According to HSE06, the titanium–strontium complex (Ti_Hf–Sr_Hf) in ferroelectric orthorhombic HfO2 (remark: the host may rearrange around Sr_Hf–Ti_Hf(0)) has a metastable transition level above valence band (0/-1) of 1.70 eV and a metastable transition level below conduction band (0/-1) of 4.38 eV.
At the HSE06 level, K2CdFeO4 in I-4, #82 shows a calculated band gap of 2.62 eV.
Measurements on undoped Ba5Ta4O15 (layered perovskite type, P-3m1) find a band gap of 3.9 eV (powder). At the PBEsol0 level, germanium substituting for oxygen (site 3 of 3) in Ba5Ta4O15 in P-3m1, #164 (on 1 of 15 sublattice sites) (remark: doubtful) shows a calculated widest gap near the Fermi level of 1.240 eV, a net spin moment of the cell of 0.222 μB and a largest spin moment on one atom of 0.071 μB.
At the LAK level, La4AsN3 in Pm-3m (remark: doubtful: it includes the strain energy of another functional's geometry) shows an energy of formation of -1.24 eV per atom.
At the r²SCAN level, YWB3 in P21/m shows an elastic constant (C46) of 5.9 GPa.
At the r²SCAN level, InAlAsP in P-4m2 shows an energy of formation of -0.51 eV per atom.
At the PET-MAD-S 1.6 (machine-learned potential) level, Ti6Pb2O in P-3m1, #164 shows an elastic constant C44 of 42.77 GPa, a Poisson's ratio (Hill average) of 0.342, a longitudinal speed of sound in a polycrystal of 4.521 km/s, a transverse speed of sound in a polycrystal of 2.216 km/s and an elastic Debye temperature of 290.0 K.
According to dielectric-dependent PBE0, the amorphous Ga0.7Hf0.3O1.65–GaN interface (remark: a learned potential made the glass) has a calculated insulator gap of 5.284 eV.
At the r²SCAN level, Y3Pt2Zn9 in Immm, #71 shows a volume of 17.4 Å³ per atom.
When RbSrCO3F (P-6m2) is measured, the volume is 16.65 Å³/atom (293 K, diffraction). According to r²SCAN, RbSrCO3F in P-6m2, #187 has a volume of 16.7 Å³ per atom.
According to r2SCAN shifted to the HSE06 gap, BiMoO4F in C2/m has a refractive index at 589 nm (at 5° from a) of 2.02, a refractive index at 589 nm (nearly perpendicular to the ab plane) of 2.03 and a refractive index at 589 nm (along b) of 2.03.
According to r2SCAN+rVV10, Sr(H2SO4)(HSO4)2 in P-1, #2 has an electrons per atom (filled shells, H 1s) of 0.4, a band centre from the valence band top (filled shells, H 1s) of -8.30 eV, an electrons per atom (filled shells, S 3p) of 1.3, a band centre from the valence band top (filled shells, S 3p) of -6.15 eV, an electrons per atom (filled shells, O 2p) of 4.9 and a band centre from the valence band top (filled shells, O 2p) of -2.86 eV.
At the r2SCAN+rVV10 with HSE06 band edges level, orthorhombic BaTiO3(010)/Al2TiO5(010) shows a valence offset (film less substrate) of 0.395 eV and a conduction offset (film less substrate) of -0.811 eV.
At the r²SCAN level, TiCrMn2 in P4/mmm, #123 shows an electrons per atom (filled shells, Ti 3d) of 3.0, a band centre from the Fermi level (filled shells, Ti 3d) of -1.71 eV, an electrons per atom (filled shells, Cr 3d) of 5.0, a band centre from the Fermi level (filled shells, Cr 3d) of -2.71 eV, an electrons per atom (filled shells, Mn 3d) of 5.7 and a band centre from the Fermi level (filled shells, Mn 3d) of -2.77 eV.
According to r²SCAN, La6RhIrPt2 in R3, #146 has an electrons per atom (filled shells, La 5d) of 2.0, a band centre from the Fermi level (filled shells, La 5d) of -2.33 eV, an electrons per atom (filled shells, La 4f) of 0.2, a band centre from the Fermi level (filled shells, La 4f) of -2.37 eV, an electrons per atom (filled shells, Rh 4d) of 8.4 and a band centre from the Fermi level (filled shells, Rh 4d) of -2.57 eV.
At the r²SCAN level, a KCrP2S7(001) slab in C2, #5 (top layer a half layer of K, then S, from the bulk band edges) shows a surface electron affinity of 3.05 eV.
According to r²SCAN, SrCu2BSe4 in I-42m, #121 has a field gradient Vzz (Se) of -23.9 ×10²¹ V/m² and a field gradient's asymmetry (Se) of 0.35.
According to r²SCAN, BaSr2Ag6 in P6/mmm, #191 has a unscreened plasma energy of free electrons of 4.58 eV, a least unscreened plasma energy over polarisations of 3.80 eV, a lowest plasmon of 8.00 eV, a plasmonic quality −ε1/ε2 at 633 nm of 0.67, a sunlight absorbed by an opaque piece of 38 % and a daylight through a 10 nm film of 40 %.
At the r2SCAN+U level, AgTi(SO4)2 in C2/m, #12 shows a gap slope with pressure of 17.1 meV/GPa, a calculated gap slope with log volume of -0.50 eV, a calculated least direct gap slope with log volume of -0.43 eV, a log moment slope with log volume of 0.04 and a hydrostatic bulk modulus of 29.1 GPa.
According to r²SCAN, ZrNbP in Pnma, #62 has a resistivity times mean free path along worst axis of 23.3 ×10⁻¹⁶ Ω m².
At the r2SCAN+rVV10 level, AgSeF5 in Pnma shows an energy above hull of 0.0 meV/atom, a cohesive energy of 3.13 eV/atom and a density of 4.96 g/cm³.
At the r²SCAN level, Be2Al6O11 in P2_1, #4 shows a volume of 8.5 Å³ per atom.
At the r²SCAN level, Ba4Cu3SnO9 in Pm-3n, #223 (at 300 kelvin) shows a cubic forces at classical thermal displacements percent of harmonic of 18, a four phonon percent of heat carrying phonons scattering of 5 and a tunnelling percent of conductivity of 14.
According to r2SCAN+rVV10, a hole trapped by its own lattice distortion in AgInTe2 in I-42d, #122 (remark: no self-trapped carrier was found) has a trapping energy of 0.00 eV.
At the r²SCAN level, TiTa2C3 in P-3m1, #164 shows a density of 11.42 g/cm³, an energy above competing phases of 22 meV/atom, a cohesive energy of 8.07 eV/atom and a states at Fermi level of 0.29 per eV per atom.
According to r²SCAN, Y3Au4Zn2 in Amm2, #38 has a calculated band gap with spin-orbit coupling of 0.00 eV.
At the r2SCAN+rVV10 level, an Ag2HgSiTe2Se2(100) slab in C2, #5 (top layer Ag, then Te, from the bulk band edges) shows a surface ionization energy of 4.96 eV.
According to r²SCAN, Lu(OH)Se in P2_1/m, #11 has an energy above hull of 0.0 meV/atom, a cohesive energy of 5.13 eV/atom and a density of 7.10 g/cm³.
At the PBEsol level, Np in P4/nmm, #129 (+1% (001) biaxial strain) shows a lowest optical phonon at the zone centre (negative if imaginary) of 76.58 cm⁻¹.
At the r²SCAN level, Ca2RuGa3 in P6_3/mmc, #194 (remark: metallic, and in good metals electrons carry most of the heat) shows a bulk over shear modulus of 1.55, a longitudinal sound speed of 4.95 km/s, a transverse sound speed of 2.91 km/s, a mean sound speed of 3.23 km/s, a Debye temperature of 359 K and a minimum lattice thermal conductivity of 0.84 W/(m K).
At the r2SCAN with spin–orbit coupling level, La2PdS3 in C2/c shows a undoped conductivity over relaxation time (900 K) of 0.0029 ×10¹⁸ per Ω m s.
According to r²SCAN, LaAu2Sn in P6_3/mmc, #194 has a nearest neighbours (Au–Sn) of 2.91 Å and a nearest neighbours (La–Au) of 3.13 Å.